Calculated properties

revPBE+D3 predicts that LaNi12B6 (Cmc21) has a longitudinal sound speed of 6.63 km/s, a transverse elastic wave velocity of 3.63 km/s and a Debye temperature (ΘD) of 560 K. DFT (LDA) gives Yb (Fm-3m) a longitudinal sound speed of 1.93 km/s, a transverse elastic wave velocity of 0.979 km/s and a Debye temperature (ΘD) of 80.4 K. Experimentally, Yb (fcc, Fm-3m) has a longitudinal speed of sound of 1820 m/s. Experimentally, Yb (phase not stated) has a Debye temperature of 120 K (low-temperature limit, approximate). r²SCAN+D4 predicts that chalcopyrite AgGaS2 has a longitudinal sound speed of 4.52 km/s, a transverse elastic wave velocity of 2.02 km/s and a Debye temperature (ΘD) of 242 K. Measurements on it find a Debye temperature of 255 K (single crystal). rev-vdW-DF2 predicts that berthierite (FeSb2S4) (Pnma) has a longitudinal sound speed of 4.32 km/s, a transverse elastic wave velocity of 2.43 km/s and a Debye temperature (ΘD) of 295 K. In the lab, it shows a Debye temperature of 247 K (orthorhombic berthierite, ceramic, calorimetric, heat capacity below 6 K).